DFT results

Gd₃NbO₇(1 1 0) (space group #20), top layer O, then O, O and O, from the bulk band edges by HSE06 → surface electron affinity 3.15 eV
Mg₂TiTa₂N₆ (space group #12) by r2SCAN+SOC (remark: The undoped crystal's own electrons and holes change the coefficient by 10 μV/K or more up to 10¹⁸ per cm³ at 900 K, and the second set's often at heavier doping and lower temperature too. Those values hang on the gap, and on giving electrons and holes the same relaxation time. r2SCAN usually makes a gap too narrow. HSE06 gives these bands a gap of 1.65 eV) → undoped conductivity over relaxation time (best conducting, 600 K) 0.00034 ×10¹⁸ per Ω m s, undoped conductivity over relaxation time (best conducting, 900 K) 0.021 ×10¹⁸ per Ω m s, undoped conductivity over relaxation time (second, 600 K) 0.00028 ×10¹⁸ per Ω m s, undoped conductivity over relaxation time (second, 900 K) 0.018 ×10¹⁸ per Ω m s, undoped conductivity over relaxation time (third, 600 K) 0.00011 ×10¹⁸ per Ω m s, undoped conductivity over relaxation time (third, 900 K) 0.0088 ×10¹⁸ per Ω m s
CaCu₉Ag₂ (space group #166) by r2SCAN → states at the Fermi level 0.31 per eV per atom
C-type InP₃O₉ by r2SCAN → bulk modulus 51 GPa
GaSiAsSe (space group #160) by TASK → calculated excess of the least direct gap over the band gap in TASK 0.86 eV
PbCrReO₆ (space group #149) by HSE06 → sizes of the largest moments within atomic spheres (Cr) 2.42 μB
SrCa₂F₇ (space group #12) by r2SCAN+SOC → magnetic anisotropy constant 0.015 MJ/m³, magnetic anisotropy energy 0.014 meV per magnetic atom
Sr₂Pd₅Sb₂ (space group #123) by r2SCAN → absorption of a small sphere in water (400 to 700 nm) 21 μm²/μm³, absorption of a small sphere in water (700 to 1350 nm) 11 μm²/μm³
RbInHfF₆ (space group #163) by r2SCAN → energy of formation -3.35 eV/atom
NaTlInCl₆ (space group #163) by r2SCAN+rVV10 → energy above hull 75 meV/atom, cohesive energy 2.96 eV/atom, density 3.85 g/cm³, formation energy with spin-orbit coupling -1.390 eV/atom
YbMg2Bi2 (space group P-3m1) by r2SCAN+rVV10 → shear modulus 27.4 GPa, Young's modulus 67.6 GPa, Poisson ratio 0.23, density 7.27 g/cm³, hydrostatic bulk modulus 41.9 GPa, universal anisotropy index 0.18; vs observed: bulk modulus = 38 GPa (resonant ultrasound spectroscopy)
C₈H₁₁NO₇ (space group #2) by r2SCAN+rVV10 → nearest neighbours (H–O) 0.97 Å, nearest neighbours (H–N) 1.02 Å, nearest neighbours (C–H) 1.08 Å, nearest neighbours (C–O) 1.24 Å, nearest neighbours (C–C) 1.38 Å